Simulation summary

When Ga2NAs [P-4m2] (+4.5% shear strain between [110] and [001]) is calculated with optPBE-vdW (remark: without LO-TO splitting), the highest-frequency Γ mode without LO–TO splitting is 488 cm-1. When Tl2GaNp3O12 [C2/m, #12] is calculated with DFT (r2SCAN), the energy above hull (E_hull) is 75 meV atom⁻¹, the cohesion energy is 5.41 eV atom⁻¹, the density ρ is 7.41 g/cm³ and the E_form (SOC) is -2.431 eV atom⁻¹. When rock-salt YSe is calculated with DFT (PBEsol), the volume is 23.0 Å³/atom. As measured, it has a volume of 23.19 Å³/atom (diffraction). When MnAs2O6 [P-31m] is calculated with r2SCAN+U, the rate of change of the top mode's frequency with pressure is 3.9 cm-1/GPa, the Gruneisen parameter of the highest phonon mode is 0.74, the minimum mode Grüneisen parameter γ_min (ω ≥ 50 cm-1) is 0.22 and the B is 141 GPa. We ran DFT (r2SCAN) on Nd(OH)3 [P6_3/m, #176] and found that its vibrational free energy at 50 K is 160 meV atom⁻¹, its vibrational free energy at 100 K is 158 meV atom⁻¹, its vibrational free energy at 200 K is 151 meV atom⁻¹, its vibrational free energy at 298 K is 138 meV atom⁻¹, its vibrational free energy at 600 K is 66 meV atom⁻¹ and its vibrational free energy at 1000 K is -76 meV atom⁻¹. When AgCuBeSnTe4 [I-4, #82] (temperature: 600, bands: hse06, carriers: electrons, doping: 19) is calculated with strained cells' stresses (r2SCAN+rVV10), the longitudinal elastic constant cl (input to AMSET) is 82 GPa. We ran hybrid DFT (HSE06) on Y2W2O9 [P-1, #2] and found that its calculated min. direct gap is 4.435 eV. We ran r2SCAN+U+rVV10 on CaCr2F12 [P-1, #2] and found that its total magnetic moment per atom is 0.13 μB per atom. We ran r2SCAN+U on Ni6O7 [P-1] and found that its mean force-constant self-term for Ni is 258 N/m and its mean force-constant self-term for O is 187 N/m. When La3PtIn3Ge2 [P-62m, #189] is calculated with DFT (r2SCAN), the position of the reflectivity dip is 530 nm and the reflectance at the local minimum of the reflection spectrum is 50 %. When HfSiO4 [I4_1/amd, #141] is calculated with G0W0 from r2SCAN, before the exciton, the calculated G₀W₀ quasiparticle gap (excitonic effects neglected) is 8.22 eV. When Mg3BiN [Pm-3m, #221] is calculated with DFT (r2SCAN), the calculated direct gap Eg^dir is 1.37 eV and the calculated band gap with SOC is 0.71 eV. We ran DFT (r2SCAN) on Y5Ag2Ga2 [Cmce, #64] and found that its shortest Ga–Ga distance is 2.56 Å, its dNN(Y–Ag) is 3.02 Å and its dNN(Y–Ga) is 3.03 Å. When Rb5Hg2F12 [C2/m, #12] is calculated with DFT (r2SCAN), the degree of spin polarization of the current is -100 %. When LaGa2 [I4_1/amd, #141] is calculated with DFT (r2SCAN), the average Bader volume per La atom is 24.0 Å3 and the average Bader volume per Ga atom is 23.7 Å3. We ran PBEsol+SOC on MgIr3 [Imm2] (at 12 GPa) and found that its electronic DOS in a window of about ±0.2 eV centered on the Fermi energy is 0.491 states/eV per atom and its Fermi-surface average of vF is 5.043 10⁵ m/s. We ran r2SCAN shifted to the HSE06 gap on FrPaO3 [Pm-3m, #221] and found that its long-wavelength refractive index is 2.07, its high-frequency dielectric constant is 4.28, its RI at 589 nm is 2.11, its reciprocal dispersive power is 33, its E_onset (direct absorption, α = 1/μm) is 5.04 eV and its calculated optical absorption onset relative to Eg is 0.54 eV. When NiPSe4 [C2/m] is calculated with r2SCAN+rVV10, the occupation n_3d per Ni atom is 8.6, the centroid of the occupied Ni 3d PDOS (EF = 0) is -2.98 eV, the occupation n_3p per P atom is 3.0, the occupation n_4p per Se atom is 4.3 and the centroid of the occupied Se 4p PDOS (EF = 0) is -3.57 eV. When AgCd3Br8 [C2/m, #12] is calculated with hybrid DFT (HSE06), the calculated Eg is 0.58 eV. We ran DFT (r2SCAN) on LaMg2GaGe [I4mm] and found that its reflectance (λ = 450 nm) is 52 %, its reflectance (λ = 550 nm) is 51 %, its reflectance (λ = 633 nm) is 53 % and its reflectance (λ = 650 nm) is 53 %. When RbNpCuS3 [Cmcm] is calculated with DFT (PBEsol), the density ρ is 5.650 g/cm³, the mean nearest-neighbour distance is 2.519 Å, the a is 3.915 Å, the unit-cell parameter b is 14.40 Å, the lattice parameter c is 10.06 Å and the average distance between Rb and its 13 nearest neighbours is 3.595 Å. Experiment gives it a = 3.962, b = 14.372, c = 10.223 Å (single crystal, 100 K, single-crystal X-ray diffraction, on the paper's own axes). When CeSI [Pbca, #61] (absolute temperature 600 K) is calculated with r2SCAN+rVV10, the lattice component of thermal conductivity (κl) is 0.73 W m⁻¹ K⁻¹, the isotopically pure lattice thermal conductivity is 0.74 W m⁻¹ K⁻¹, the phonon thermal conductivity κph in grains of size 100 nm is 0.66 W m⁻¹ K⁻¹, the thermal diffusivity α (lattice only) is 0.56 mm²/s, the volumetric heat capacity at constant volume is 1.32 MJ/(m³ K) and the anharmonic phonon linewidth as a percentage of phonon frequency (weighted by heat capacity) is 4.9. We ran r2SCAN+rVV10 on C4H3N3O [Pna2_1, #33] and found that its dNN(H–N) is 1.04 Å, its dNN(C–H) is 1.08 Å, its dNN(C–N) is 1.16 Å, its dNN(C–O) is 1.26 Å and its shortest C–C distance is 1.39 Å. We ran r2SCAN with HSE06 band edges on a N substitutional on O in clinoenstatite (MgSiO3) [P2_1/c, #14] (4e site (0.39, 0.22, 0.51)) and found that its trap level Et − Ev (+/0) is 0.85 eV, its trap depth Ec − Et (+/0) is 5.88 eV, its trap level Et − Ev (0/−) is 2.86 eV and its trap depth Ec − Et (0/−) is 3.87 eV. When Nb2MnPd [P4/mmm, #123] is calculated with r2SCAN + SOC, the orbital magnetic moment of niobium with spins along c is 0.003 μB and the orbital moment per Nb atom (M ∥ a) is 0.000 μB. We ran DFT (r2SCAN) on Rb4KCd3F12 [Im-3m, #229] and found that its occupation n_2p per F atom is 5.8 and its centroid of the occupied F 2p PDOS (EF = 0) is -1.79 eV. We ran r2SCAN+rVV10 on La5Se6 [C2/m, #12] and found that its occupation n_5d per La atom is 2.0, its occupation n_4f per La atom is 0.2, its centroid of the occupied La 4f PDOS (EF = 0) is -2.74 eV, its occupation n_4p per Se atom is 4.5 and its centroid of the occupied Se 4p PDOS (EF = 0) is -3.89 eV. We ran MACE-MPA-0 (machine-learned potential) on ScZrZn4Ga2 [P-6m2, #187] and found that its formation energy per atom is -0.26 eV atom⁻¹. We ran DFT (r2SCAN) on CuMg2GaS4 [I-4, #82] and found that its density ρ is 3.13 g/cm³, its energy relative to the most stable decomposition products is 34 meV atom⁻¹ and its cohesion energy is 3.91 eV atom⁻¹. When TiPd6Cu5 [Cmmm, #65] is calculated with DFT (r2SCAN), the imaginary part of the interband dielectric function at 3 eV is 12 and the imaginary part of the interband dielectric function at 5 eV is 5.8. When ordered Hg0.5Cd0.25Zn0.25S [I-42m, #121] is calculated with DFT (r2SCAN), the energy above hull (E_hull) is 24 meV atom⁻¹, the cohesion energy is 2.45 eV atom⁻¹, the density ρ is 6.10 g/cm³ and the E_form (SOC) is -0.551 eV atom⁻¹. We ran HSE06 + SOC on n-type conduction in ZrRhSb [F-43m, #216] and found that its S at carrier concentration 1e+18 cm⁻³ and T = 300 K is -647 uV/K, its S at carrier concentration 1e+19 cm⁻³ and T = 300 K is -449 uV/K, its S at carrier concentration 1e+20 cm⁻³ and T = 300 K is -254 uV/K and its S at carrier concentration 1e+21 cm⁻³ and T = 300 K is -88 uV/K.